{"formula": "largely disordered CaTi on Al2O3, with 2 interfacial O atoms per nm²", "xc": "r²SCAN with HSE06 band edges", "remark": "a learned potential made the glass; doubtful", "φBp [eV]": 4.958}
{"formula": "NaCl", "sg": "R3m", "case": "+3% biaxial strain in the (11-20) plane", "lab value": "unstrained NaCl (Fm-3m): band gap = 8.5 eV", "xc": "TASK", "calculated direct band gap [eV]": 8.502}
{"formula": "InMg2N4P", "sg": "Pmn21", "case": "conduction-band electrons", "xc": "HSE06+SOC", "(PF/τ)_max (300 K) [×10¹⁰ W/(m K² s)]": 2.3, "(PF/τ)_max (600 K) [×10¹⁰ W/(m K² s)]": 6.4, "(PF/τ)_max (900 K) [×10¹⁰ W/(m K² s)]": 12}
{"formula": "tricalcium uranate (Ca3UO6)", "sg": "R-3", "xc": "DFT (r2SCAN)", "Ca RMS displacement per axis at 0 K [Å]": 0.046, "U RMS displacement per axis at 0 K [Å]": 0.026, "O RMS displacement per axis at 0 K [Å]": 0.059}
{"formula": "CaMg5Se6", "sg": "C2/m", "case": "p-type carriers", "xc": "HSE06+SOC", "thermoelectric power (TEP) at 300 K with doping of 1e+18 per cubic centimetre [μV/K]": 532, "thermoelectric power (TEP) at 300 K with doping of 1e+19 per cubic centimetre [μV/K]": 337, "thermoelectric power (TEP) at 300 K with doping of 1e+20 per cubic centimetre [μV/K]": 158, "thermoelectric power (TEP) at 300 K with doping of 1e+21 per cubic centimetre [μV/K]": 48}
{"formula": "t-zirconium oxide", "case": "Pt(i)", "xc": "r²SCAN with HSE06 band edges", "remark": "further charges may be stable", "emission FWHM at 300 K for electron capture in charge state +4 [eV]": 0.81}
{"formula": "Ca2Mg3Pd2", "sg": "C2/m", "case": "under biaxial strain of +1% in the (001) plane", "xc": "PET-OMat-S (machine-learned potential)", "softest optical mode frequency at q = 0 (negative if unstable) [cm^-1]": 72.55}
{"formula": "zinc-blende indium(III) phosphide", "sg": "F-43m", "case": "Cd(In)", "lab value": "InP (F-43m): defect level above the valence band = 0.057 eV (for Cd, acceptor)", "xc": "DD-RSH-CAM", "(0/1-) charge transition level above the VBM [eV]": 0.04, "(0/1-) charge transition level below the CBM [eV]": 1.41}
{"formula": "Ag7ClF2S2", "sg": "Imm2", "xc": "DFT (r2SCAN)", "electron band mass [m0]": 0.34}
{"formula": "La2NiO2", "sg": "I4/mmm", "xc": "PBEsol+DMFT", "largest lasting magnetic moment of any d shell in the paramagnetic regime [μ_B]": 0.955, "largest equal-time local magnetic moment of any d shell [μ_B]": 1.080}
{"formula": "AgGa4RhY2", "sg": "Amm2", "xc": "DFT (r2SCAN)", "C44 [GPa]": 42.9, "C55 [GPa]": 58.2, "C66 [GPa]": 81.4}
{"formula": "lanthanum hexaboride (LaB6)", "sg": "Pm-3m", "lab value": "bulk modulus = 173 GPa (CaB6 type)", "xc": "vdW-DF-cx", "bulk modulus [GPa]": 177}
{"formula": "RhSbTe", "sg": "P213", "xc": "hybrid DFT (HSE06)", "smallest vertical energy difference, up to 5 eV, between the electron band and the next band near the conduction band edge in HSE06 [eV]": 0.00, "HSE06 limited electron DOS mass [m0]": 2.202}
{"formula": "Mo5Ta3", "sg": "Immm", "xc": "DFT (r2SCAN)", "abs. cross section per particle volume (small sphere in water, 400–700 nm) [μm²/μm³]": 11, "abs. cross section per particle volume (small sphere in water, 700–1350 nm) [μm²/μm³]": 4.0}
{"formula": "Ba2Pt5Si", "sg": "I4mm", "xc": "DFT (r2SCAN)", "ρλ product along the least favorable axis [×10⁻¹⁶ Ω m²]": 59.2}
{"formula": "EuIn2Y", "sg": "P4/mmm", "xc": "DFT (r2SCAN)", "abs. cross section per particle volume (small sphere in water, 400–700 nm) [μm²/μm³]": 16, "abs. cross section per particle volume (small sphere in water, 700–1350 nm) [μm²/μm³]": 5.0}